Calculated properties

At the SOGGA11 level, LiAg2SbS4 [I-4, no. 82] shows a mean atomic volume of 25.7 Å3/atom.
Experiment gives KAuTe (P63/mmc) a volume of 30.36 Å³/atom (diffraction). According to r2SCAN+rVV10, KAuTe [Pmma, no. 51] has a mean atomic volume of 32.8 Å3/atom.
Experimentally, CaWO4 (I41/a) has a volume of 13.03 Å³/atom (diffraction). According to r2SCAN+rVV10, CaWO4 [I41/a] has a mean atomic volume of 12.8 Å3/atom.
At the r2SCAN+rVV10 level, SrCaZnAs2 [Cmc21] shows a mean atomic volume of 24.7 Å3/atom.
According to AM05, CdInAsS [R3m, no. 160] has a mean atomic volume of 26.8 Å3/atom.
At the DFT (r2SCAN) level, CaNbIr [P4/nmm] shows a mean atomic volume of 23.4 Å3/atom.
According to DFT (r2SCAN), Ra3AlN3 [P63/m, no. 176] has a mean atomic volume of 26.2 Å3/atom.
At the DFT (r2SCAN) level, PdAg8 [I4/mmm, no. 139] shows a mean atomic volume of 17.0 Å3/atom.
At the DFT-PBEsol level, NiSnTe2 [R-3m] shows a mean atomic volume of 23.2 Å3/atom.
According to r2SCAN+rVV10, CdAlSbTe [Pmm2, no. 25] (non-spin-polarized) has a mean atomic volume of 31.7 Å3/atom.
At the DFT (r2SCAN) level, TlCr(SeO4)2 [P-3, no. 147] shows a mean atomic volume of 15.1 Å3/atom.
According to r2SCAN+U, ZnFe2(SeO3)4 [Pc, no. 7] has a mean atomic volume of 14.1 Å3/atom.
According to DFT (r2SCAN), Rb3Li2PdF9 [P-3m1, no. 164] has a mean atomic volume of 15.0 Å3/atom.
When SiS2 (Ibam) is measured, the volume is 24.96 Å³/atom (diffraction). According to rev-vdW-DF2, orthorhombic SiS2 [Ibam, no. 72] has a mean atomic volume of 24.1 Å3/atom.
Measurements on Tl2PbZrSe4 (C2/c) find a volume of 27.93 Å³/atom (296 K, diffraction). According to DFT (r2SCAN), Tl2PbZrSe4 [C2/c, no. 15] has a mean atomic volume of 28.8 Å3/atom.
Measurements on Sr2Co2O5 (Ima2) find a volume of 13.36 Å³/atom (diffraction). At the r2SCAN+U level, Sr2Co2O5 [Ima2] shows a mean atomic volume of 13.1 Å3/atom.
At the DFT (r2SCAN) level, V5Si [Cmmm, no. 65] (at a pressure of 4.5 GPa) shows a mean atomic volume of 12.7 Å3/atom.
According to r2SCAN+U, CuCr2(P2O7)2 [P21/c, no. 14] has a mean atomic volume of 12.4 Å3/atom.
In the lab, Cs3MgH5 (I4/mcm) shows a volume of 24.90 Å³/atom (diffraction). According to DFT (r2SCAN), Cs3MgH5 [I4/mcm, no. 140] has a mean atomic volume of 24.6 Å3/atom.
At the DFT (r2SCAN) level, CuAuO2 [R-3m, no. 166] shows a mean atomic volume of 14.2 Å3/atom.
In the lab, Sb2SeTe2 (R-3m) shows a volume of 30.32 Å³/atom (302 K, diffraction). According to DFT (LDA), tetradymite-type Sb2SeTe2 [R-3m, no. 166] has a mean atomic volume of 29.5 Å3/atom.
At the hybrid DFT (HSE06) level, MgSnO3 [R32, no. 155] shows a mean atomic volume of 11.2 Å3/atom.
According to r2SCAN+rVV10, TlGdMnS3 [Cmcm, no. 63] has a mean atomic volume of 24.8 Å3/atom.
At the r2SCAN+D3(BJ) level, P2S [P21/m, no. 11] shows a mean atomic volume of 19.5 Å3/atom.
According to DFT-PBEsol, ordered Cd0.25Zn0.75Se0.25Te0.75 [R3m, no. 160] (at a pressure of 4 GPa) has a mean atomic volume of 26.1 Å3/atom.
According to DFT (r2SCAN), Li4Au2ZnSn [P-4m2, no. 115] has a mean atomic volume of 15.8 Å3/atom.
At the r2SCAN+U level, NiIrF6 [R-3, no. 148] shows a mean atomic volume of 12.1 Å3/atom.
At the r2SCAN+U level, Cu3Cd2Mn3Tc8O24 [Pm-3, no. 200] shows a mean atomic volume of 10.8 Å3/atom.
According to r2SCAN+rVV10, BaGd2Se4 [Pnma] has a mean atomic volume of 29.2 Å3/atom.
At the TM level, ordered Si0.5Sn0.5O2 [P21/c, no. 14] shows a mean atomic volume of 9.9 Å3/atom.
According to DFT (r2SCAN), CaAuAs [P63/mmc, no. 194] has a mean atomic volume of 22.4 Å3/atom.
In experiments on LaCuS2 (P21/c), the volume is 20.70 Å³/atom (diffraction). At the DFT (r2SCAN) level, LaCuS2 [P3m1, no. 156] shows a mean atomic volume of 22.8 Å3/atom.